Computed values

r2SCAN+rVV10 predicts that the (201) face of calcium tin selenide Ca₂SnSe₄ (Cmmm) has a surface ionization energy of 5.3 eV.
r2SCAN+rVV10 predicts that the (112̄0) face of CdAlSbTe (R3m) has a surface ionization energy of 5.3 eV.
DFT (r2SCAN) predicts that the (110) surface of BeAs2 (C2/c) (ending in 2 As over BeAs, from the bulk band edges) has a surface ionization energy of 5.3 eV.
hybrid DFT (HSE06) gives the (011) face of C₁₄H₁₂CdN₈S₂ (P1̄) (terminated by S (out of CS) over C (out of CH), N (out of HN), Cd, HN, CH, H, CS and H, from the bulk band edges) a surface ionization energy of 7.2 eV.
hybrid DFT (HSE06) gives the (001) face of tetragonal Sr₂MgMoO₆ (terminated by MgMoO₄ over Sr₂O₂, from the bulk band edges) a surface ionization energy of 7.0 eV.
DFT (r2SCAN) gives the (001) face of sodium zinc arsenide NaZnAs (P4/nmm) a surface ionization energy of 2.5 eV.
DFT (r2SCAN) predicts that the (011̄2) face of Y₂(CN₂)₃ (R3̄c) has a surface ionization energy of 6.2 eV.
hybrid DFT (HSE06) predicts that the (331) face of Ta-Rh-Sn compound TaRhSn (F4̄3m) (terminated by half a layer of Ta over Rh, from the bulk band edges) has a surface ionization energy of 5.3 eV.
hybrid DFT (HSE06) gives the (010) face of IOF₃ (P2₁2₁2₁) (terminated by F over F, I and O, from the bulk band edges) a surface ionization energy of 8.9 eV.
hybrid DFT (HSE06) predicts that the (112̄0) face of lanthanum magnesium copper phosphide LaMgCuP₂ (P3m1) (terminated by LaMgCuP₂ over LaMgCuP₂, from the bulk band edges) has a surface ionization energy of 4.0 eV.
SCAN gives the (112̄0) face of sodium beryllium phosphide NaBeP (P6̄m2) (3.7 Å thick) a surface ionization energy of 3.4 eV.
hybrid DFT (HSE06) gives the (010) face of yttrium cobalt ruthenium oxide Y₂CoRuO₆ (P2₁/c) (terminated by 2 O over Y, from the bulk band edges) a surface ionization energy of 5.6 eV.
hybrid DFT (HSE06) gives the (0001) face of rhombohedral Sb₂Se₃ (terminated by Se over Sb, from the bulk band edges) a surface ionization energy of 5.2 eV. When Sb2Se3 (orthorhombic, Pbnm setting, Pnma) is measured, the surface ionisation energy is 5.13 eV ((100) face, XPS valence band edge and secondary electron cut-off).
r2SCAN+U predicts that the (111̄) face of Cr(SO₄)F (C2/c) (terminated by O over S, O and 2 O, from the bulk band edges) has a surface ionization energy of 9.8 eV.
SCAN+rVV10 gives the (100) face of barium magnesium arsenide Ba₂MgAs₂ (Cmc2₁) (4.5 Å thick) a surface ionization energy of 2.6 eV.
hybrid DFT (HSE06) gives the (010) face of Cu(NH₃)₂Br (C2/c) (terminated by 2 H over H₂Br, from the bulk band edges) a surface ionization energy of 4.7 eV.